Simulation summary

HSE06@PBE run on Ta3SbO10 (space group #6), point defect N_{O} (site 1 of 10), 10% N doping finished: theoretical maximum gap around the Fermi energy = 2.705 eV, theoretical HOMO-LUMO energy gap ΔE_HL = 2.705 eV, total spin magnetic moment of the cell = 1 μ_B, max. atomic spin moment m_s = 0.322 μ_B
PBEsol+D3(BJ) run on CaCl2-type GeO2 (space group Pnnm), under -1% of biaxial strain in the (100) plane finished: theoretical maximum gap around the Fermi energy = 1.694 eV, theoretical HOMO-LUMO energy gap ΔE_HL = 1.694 eV; vs lab value: unstrained GeO2 (rutile, P42/mnm): band gap 4.68 eV (10 K, optical absorption)
HSE06@PBE run on HfSiC2 (space group #156), neutral point defect Si_{C} (next to 1 Hf and 3 Si), 32-atom supercell finished: theoretical maximum gap around the Fermi energy = 1.168 eV, theoretical HOMO-LUMO energy gap ΔE_HL = 1.168 eV
PBE run on InAl3As4 (space group P-43m), Mg substituting for Al, 1 in 12 finished: theoretical maximum gap around the Fermi energy = 1.083 eV, theoretical HOMO-LUMO energy gap ΔE_HL = 0.000 eV
PBE+D3 run on PbCdI4 (space group R-3m) finished: theoretical maximum gap around the Fermi energy = 1.995 eV, theoretical HOMO-LUMO energy gap ΔE_HL = 1.995 eV
PBEsol run on CuAlNBr (space group I212121), neutral Cu vacancy, under +1.6% of biaxial strain in the (001) plane (on the ordered crystal's own axes), 32-atom cell (remark: doubtful: the moment doesn't fit the electron count, so bands are partly filled on this k-mesh) finished: theoretical maximum gap around the Fermi energy = 0.618 eV, theoretical HOMO-LUMO energy gap ΔE_HL = 0.000 eV
HSE06@PBE run on alpha-lithium metaborate, neutral point defect V_{O} (3-fold site), 32-atom supercell finished: theoretical maximum gap around the Fermi energy = 5.275 eV, theoretical HOMO-LUMO energy gap ΔE_HL = 5.275 eV; vs lab value: undoped LiBO2 (P21/c): optical gap 7.56 eV (vacuum-UV transmission cutoff)
HSE06@PBE run on HfZn4SiO8 (space group #82) finished: theoretical maximum gap around the Fermi energy = 4.285 eV, theoretical HOMO-LUMO energy gap ΔE_HL = 4.285 eV